Computed values

Q: What does r2SCAN+rVV10 give for PoRb$_{2}$Se$_{2}$V [C2/m, No. 12]?
A: The energy above the ground-state hull is 63 meV per atom, the cohesive energy is 3.45 eV atom⁻¹, the theoretical density is 4.55 g cm⁻³ and the formation energy E$_{f}$ calculated with spin–orbit coupling (SOC) is -1.019 eV atom⁻¹.

Task: estimate the r2SCAN with spin–orbit coupling result for Ba$_{3}$MgO$_{9}$TiW [P6$_{3}$mc, No. 186].
Answer: valence-band spin splitting Δ$_{v}$ 0.00 meV and conduction-band spin splitting Δ$_{c}$ 0.00 meV

Task: estimate the r2SCAN+U result for Bi4CoAl7O18 [P2].
Answer: nearest-neighbour bond length d(Al–O) 1.74 angstrom, nearest-neighbour bond length d(Co–O) 1.91 angstrom and nearest-neighbour bond length d(Bi–O) 2.15 angstrom

Task: estimate the r2SCAN+U result for FrScCr2O8 [P-3].
Answer: formation energy per atom -2.30 eV atom⁻¹

Task: estimate the r2SCAN with HSE06 band edges result for a magnesium-on-aluminum substitution (MgAl) in aluminum nitride (AlN) [P4$_{2}$/mnm, No. 136] (remark: further charges may be stable).
Answer: zero-phonon line (ZPL) for electron capture at q = 0 4.08 eV, d$_{FC}$ (electron capture, initial charge state 0) 0.72 eV, average vibrational quantum for electron capture by a centre of charge 0 76 meV, lower-bound Huang-Rhys factor for capture of an electron by the defect with charge 0 9.5, classical electron capture barrier for charge state 0 3.92 eV and peak photon energy emitted if electron capture by the 0 charge state is radiative 3.36 eV

Q: What does r2SCAN give for yttrium copper germanide (Y$_{2}$CuGe) [P2$_{1}$/m, No. 11]?
A: The number of electrons in occupied 4p states per Ge atom is 3.4 and the centre of gravity of the occupied Ge 4p states with respect to the Fermi energy is -2.40 eV.

Q: What does r2SCAN give for intermetallic Ba$_{4}$SrIn$_{2}$ [R$\bar{3}$m, No. 166]?
A: The bulk elastic modulus is 17 GPa.

Experimentally, CuFe2S3 (Pnma) has a = 6.226, b = 11.102, c = 6.455 Å (diffraction, on the paper's own axes).
Q: What does PBE+U give for orthorhombic CuFe$_{2}$S$_{3}$?
A: The unit-cell parameter a is 6.338 angstrom, the unit cell dimension b is 11.471 angstrom and the lattice constant c is 6.646 angstrom.